According to DFT-HSE06, ytterbium nickel iridium oxide (Yb2NiIrO6) (C2/m) has a calculated least direct gap of 0.74 eV.
According to DFT-HSE06, B1 RaS has a calculated band gap of 3.3 eV.
At the DFT-r2SCAN level, intermetallic V3W3Cr2 (Immm) shows an electrons per atom (filled shells, V 3d) of 3.9, a band centre from the Fermi level (filled shells, V 3d) of -1.62 eV, an electrons per atom (filled shells, W 5d) of 5.0, a band centre from the Fermi level (filled shells, W 5d) of -2.55 eV, an electrons per atom (filled shells, Cr 3d) of 5.2 and a band centre from the Fermi level (filled shells, Cr 3d) of -1.78 eV.
At the DFT-HSE06 level, intermetallic Fe2IrAu (C2/m) shows a volume of 14 Å³ per atom.
According to DFT-r2SCAN, intermetallic BaMg2PtIn (I4mm) has an interband ε2 (0.5 eV) of 84, an interband ε2 (0.75 eV) of 50, an interband ε2 (1 eV) of 28, an interband ε2 (1.25 eV) of 21, an interband ε2 (1.5 eV) of 19 and an interband ε2 (2 eV) of 10.
According to DFT-r2SCAN, Lu1 Mg1 N1 O1 (P4/mmm) has a lattice constant a of 3.261 Å, a lattice constant c of 4.464 Å, a density of 8.018 g/cm³, a mean distance to the nearest neighbour of 2.232 Å, a shortest distance from Mg to its first shell of neighbours of 2.232 Å and a longest distance from Mg to its first shell of neighbours of 2.306 Å.
At the r²SCAN+rVV10 level, C15H12N6OPbS2 (P-1) shows an elastic constant (C11) of 20.7 GPa, an elastic constant (C12) of 9.3 GPa, an elastic constant (C13) of 13.3 GPa, an elastic constant (C22) of 25.3 GPa, an elastic constant (C23) of 16.1 GPa and an elastic constant (C33) of 29.7 GPa.
At the DFT-HSE06 level, intermetallic Ba2CaSn2 (C2/m) shows a calculated band gap of 0.1 eV.
At the DFT-r2SCAN level, VFe2Ru (F-43m) shows a nearest neighbours (Fe–Fe) of 2.54 Å, a nearest neighbours (V–Fe) of 2.54 Å and a nearest neighbours (V–Ru) of 2.54 Å.
At the r²SCAN+SOC level, B1 P1 Si2 (I-42d) (remark: doubtful: it includes the strain energy of another functional's geometry) shows a formation energy of -0.2 eV per atom.
According to r²SCAN+rVV10, gold antimonide (Au2Sb3) (R-3m) has an electrons per atom (filled shells, Au 5d) of 9.6, a band centre from the Fermi level (filled shells, Au 5d) of -5.09 eV, an electrons per atom (filled shells, Sb 5s) of 1.8, a band centre from the Fermi level (filled shells, Sb 5s) of -9.22 eV, an electrons per atom (filled shells, Sb 5p) of 3.3 and a band centre from the Fermi level (filled shells, Sb 5p) of -3.31 eV.
According to DFT-r2SCAN, La2Zn4GaAl3 (P-4m2) has a formation energy of -0.5 eV per atom.
According to r²SCAN+rVV10, barium copper antimonide (BaCuSb) (P-6m2) has a formation energy of -0.8 eV per atom.
At the r²SCAN + spin-orbit coupling level, barium manganese vanadium oxide (BaMn2V2O8) (I4_1/acd) shows a magnetic anisotropy constant of -0.053 MJ/m³ and a magnetic anisotropy energy of -0.029 meV per magnetic atom.
According to r²SCAN+U, Cr1 O6 Sb1 Sr2 (Fm-3m) has a largest spin moment within a sphere of 2.41 μB. In experiments on Cr1 O6 Sb1 Sr2 (P-1), the ordered moment is 2.368 μB (for Cr, 2 K, neutron powder diffraction).
At the r²SCAN+rVV10 level, Fr2Au2P2Se6 (C2/m) shows a nearest neighbours (P–Se) of 2.14 Å, a nearest neighbours (Au–Se) of 2.41 Å and a nearest neighbours (Fr–Se) of 3.74 Å.